Formula; Space group; System; Method; Remark; Result; experiment
MnO2; I4/m; transition: Néel; r2SCAN fit to orders, Monte Carlo; -; T_N from exchange constants fitted to spin-configuration energies 94 K; Néel temperature = 24.5 K (α, bulk)
hexagonal ZrTaN₂; P6̄m2; -; PBEsol; -; compression modulus 309 GPa; -
tetragonal SrMnN₂; I4̄2d; -; r2SCAN; -; magnetic moment per atom 0.75 μ_B/atom; -
tetragonal Ca₅Sb₂O₂; P4/mmm; -; r2SCAN+rVV10; -; "m*_DOS,e 0.33 m_0; m*e along the lightest axis 0.13 m_0; heaviest principal electron mass 0.59 m_0; energy of the next band above the CBM at the same k-point, relative to the CBM 0.44 eV; density of states effective mass of holes mdh 0.72 m_0; minimum eigenvalue of the hole effective-mass tensor 0.24 m_0"; -
tetragonal MgSb₂; I4/mcm; -; r2SCAN; -; lowest optical phonon frequency at Γ (imaginary shown as negative) -45.68 1/cm; -
orthorhombic ZrTa₂CoB₆; Amm2; -; r2SCAN; -; "crystallographic density Dx 9.86 g/cm^3; cohesive energy Ec 7.05 eV atom⁻¹; electronic DOS g(EF) 0.24 per eV per atom"; -
orthorhombic LaAg; Pnma; -; r2SCAN; -; magnetic moment per atom 0.00 μ_B/atom; -
monoclinic CsRbAu; C2/m; -; r2SCAN; -; V/N 56.4 A^3/atom; -
orthorhombic Mn₂SnS₄; Cmmm; -; r2SCAN; -; "largest altermagnetic band splitting 0.33 eV; average altermagnetic (AM) splitting of opposite-spin bands 0.079 eV; energy of the lowest non-altermagnetic order relative to the lowest altermagnetic order 0.6 meV per magnetic atom"; -
tetragonal Y₂Au₂Sn; P4₂/mnm; -; PBEsol; -; "direction-averaged CLTE (PBEsol, full QHA, T = 300 K) 16.5 ppm/°C; degree of compensation of positive thermal expansion by NTE modes at T = 300 K, calculated with PBEsol 0.0 %; mismatch between the PBEsol mean linear thermal expansion coefficient at 300 K and 21 × 10⁻⁶ K⁻¹ 6.2 ppm/°C"; -
orthorhombic RuSe₂; Pnnm; same cell size and shape as FeSe₂; PBE0; -; theoretical Eg^dir 2.964 eV; -
hcp Y; P6₃/mmc; -; PBEsol; -; Debye temperature from elastic constants 249.1 K; Debye temperature = 256 K (calorimetric)
orthorhombic NdScO₃; Pnma; -; r2SCAN; -; V/N 13.0 A^3/atom; volume = 12.91 Å³/atom (diffraction)
Bi₃N₄; -; nanosheet, 2L, θ = 180°, N atop Bi; LDA; -; "density of electronic states g(E) within roughly 0.2 eV on either side of the Fermi level 0.562 states/eV per atom; bilayer binding energy 0.990 J/m²"; -
monoclinic AlSbOF₄; P2₁; -; r2SCAN; -; magnetic moment per atom 0.00 μ_B/atom; -
YRu2P2; I4/mmm; on the lattice of YRu2Ge2; LDA; -; density of electronic states g(E) within roughly 0.2 eV on either side of the Fermi level 0.394 states/eV per atom; -
trigonal Al₃PAs₂; P3m1; -; PET-OMAD-S (machine-learned potential); -; V/N 22.0 A^3/atom; -
rhombohedral InSbSTe₂; R3m; nanosheet, 1L; PBEsol+D3(BJ); -; energy of cleavage 0.65 J/m²; -
trigonal Mg₂PtTe₂I₄; P3̄m1; -; vdW-DF3-opt2; -; "crystallographic density Dx 5.90 g/cm^3; E_compound − E_competing phases 31 meV atom⁻¹"; -
trigonal Sn₃TeSe₅; P31m; -; r2SCAN+rVV10 with independent particles and r2SCAN+rVV10's gap, where absorption reaches 1 per μm; by direct transitions alone, 0.49 eV above the indirect gap; absorption onset (α = 1 μm⁻¹) 1.14 eV; -
C40 CrSi2; P6222; -; PBEsol; -; "lattice parameter a 4.367 Å; c lattice constant 6.316 Å; crystallographic density Dx 5.167 g/cm^3; mean NN distance 2.453 Å"; a = 4.422 Å, density = 4980 kg/m³ (hexagonal)
orthorhombic Pb(OH)₂; Aea2; -; r2SCAN+rVV10; -; magnetic moment per atom 0.00 μ_B/atom; -
cubic Ba₂HfTiO₆; Fm3̄m; -; HSE06; -; magnetic moment per atom 0.00 μ_B/atom; -
Gd5Ag2Au8In5; I4/mmm; -; r2SCAN; -; compression modulus 94 GPa; -